First-principles data

CdAg2GeTeSe3 (Cm, No. 8), substitutional Er on the Cd site (Er_Cd), at the defect's most favorable μ limit | r²SCAN+rVV10 with HSE06 band edges | formation energy with the Fermi level at midgap 1.32 eV
LiPuHfS4 (Imma) | r2SCAN | magnitude of the Pu spin magnetic moment with spin-orbit coupling 4.49 Bohr magnetons | net μ_spin (SOC) 4.85 μB per formula unit
diamond cubic silicon, N-Sb pair (N_i–Sb_Si) | HSE06 (remark: shallow levels aren't counted) | most positive stable charge state 2 e | q_min (most negative stable charge) 0 e
ZnPtSrBa (R3m, No. 160) | r²SCAN+rVV10 | rigidity modulus 9.0 GPa | Young's modulus of elasticity 24.2 GPa | Poisson's ratio 0.34 | density ρ 5.83 g/cm^3 | bulk modulus (K) 22.8 GPa | elastic anisotropy (universal index) 2.4
magnesium heptaboride (Imma, No. 74) | r2SCAN | atomic volume 7.9 Å³ per atom; vs experiment: volume 7.95 Å³/atom (293 K, diffraction)
RhRb2F8 (C2/m, No. 12) | r2SCAN | electron DOS effective mass 41 m_e | effective density of states for electrons at T = 300 K 6.5e+21 cm⁻³ | energy offset of the next same-spin conduction band 0.00 eV | m*_DOS,h 24 m_e | energy offset ΔE to the next same-spin valence band 0.20 eV
K2YbNb6Cl18 (R-3) | r2SCAN | calculated energy gap 0.00 eV
clinopyroxene MnCaSi2O6, double counting: following, bands: pbesol, kelvin: 600 | PBEsol+DMFT at 600 K, paramagnetic | max. long-lived local moment mz (DMFT, PM phase) 4.85 Bohr magnetons | largest DMFT instantaneous on-site magnetic moment (z component) 4.87 Bohr magnetons